DFT results

Pb3Li14Rb2O14 (#71) by HSE06 => calculated electronic band gap 3.43 eV
Sn2TaZrS8 (#10), +2.4% biaxial strain parallel to (100) by SCAN+rVV10 => calculated electronic band gap 0.00 eV
K2Ni3Te4 (Fmmm) by HSE06 => calculated electronic band gap 0.92 eV
SnHg2SiP4 (#82) by HSE06 => calculated electronic band gap 1.18 eV
Hg3Tl2Te4 (#15), geometry from r2SCAN plus rVV10 nonlocal correlation by G0W0@r2SCAN => calculated electronic band gap 1.46 eV [expt.: optical gap 0.9 eV (at an unstated temperature)]
Ti2ZrHfGe2 (#99), superlattice period 1 + 1 by LDA (VWN) => calculated electronic band gap 0.00 eV
La6SiN4 (#63) by HSE06 => calculated electronic band gap 0.00 eV
Tl2Ag2ZrS4 (C2/m) by HSE06 => calculated electronic band gap 1.44 eV